orthorhombic Mn2CoSi in Pmmm was studied in DFT-r2SCAN, where its magnetization M equals 0.5 μB per atom.
Within r2SCAN+U, MnFe7(PO4)8 in Pm is found to have a magnetization M of 0.0 μB per atom.
Within r2SCAN+rVV10, TiTe2 in R-3m is found to have a magnetization M of 0.0 μB per atom.
orthorhombic CrAl2 in Pnma (AFM, alternating (010) planes) was studied in LAK, where its magnetization M equals 0.0 μB per atom.
Within r2SCAN+U, BaMnF6 in Fm-3m is found to have a magnetization M of 0.0 μB per atom.
tetragonal cobalt thiogallate in I-4 was studied in DFT-r2SCAN, where its magnetization M equals 0.0 μB per atom.
Within DFT-r2SCAN, monoclinic AlHfBO5 in P21/c is found to have a magnetization M of 0.0 μB per atom.
cubic IrMn7 in Fm-3m was studied in BLYP, where its magnetization M equals 0.2 μB per atom.
Within DFT-r2SCAN, orthorhombic PdPt5 in Cmmm is found to have a magnetization M of 0.2 μB per atom.
tetragonal plutonium oxyfluoride in P4/nmm was studied in DFT-r2SCAN, where its magnetization M equals 0.0 μB per atom.
Within DFT (LDA), hexagonal RbFeI3 in P63/mmc (parallel (FM) spin order) is found to have a magnetization M of 0.8 μB per atom.
tetragonal Ag2MnSnS4 in I-4 was studied in DFT-HSE06, where its magnetization M equals 0.0 μB per atom.
Within DFT-r2SCAN, orthorhombic La3FeGe2 in Pnma is found to have a magnetization M of 0.2 μB per atom.
Within DFT-r2SCAN, trigonal Hg2Al2Hf9N6 in P-3m1 is found to have a magnetization M of 0.0 μB per atom.
Ca4Pt2FeNiN2 in I4/mmm (-1.6% biaxial strain in the (001) plane) was studied in EV93, where its magnetization M equals 0.2 μB per atom.
tetragonal LiYO2 was studied in DFT-r2SCAN, where its magnetization M equals 0.0 μB per atom.
Within r2SCAN+U, orthorhombic SrMn3(PO4)3 in Imma is found to have a magnetization M of 0.0 μB per atom.
orthorhombic Ni24Ru3OsZn4 in Cmmm was studied in DFT-r2SCAN (remark: the magnetic order is undecided), where its magnetization M equals 0.2 μB per atom.
Within r2SCAN+rVV10, CsKAuBi in Ama2 is found to have a magnetization M of 0.0 μB per atom.
Sr2CaLa in P4mm was studied in DFT-r2SCAN, where its magnetization M equals 0.0 μB per atom.
Within WC, tetragonal KCuPS4 in I-4 (remark: doubtful: the run may have ended in a false, metastable or unconverged electronic or spin state) is found to have a magnetization M of 0.0 μB per atom.
monoclinic SrPd2F8 in C2/m was studied in DFT-r2SCAN, where its magnetization M equals 0.0 μB per atom.
hexagonal EuAuSb in P63/mmc was studied in PBE+D3, where its magnetization M equals 2.3 μB per atom. Measurements on EuAuSb (P63/mmc) find a saturation moment per atom of 2.28 μB (single crystal, in a saturating field, along c, Isothermal magnetization at 2 K).
monoclinic K2InUBr6 in C2/m was studied in r2SCAN+U, where its magnetization M equals 0.3 μB per atom.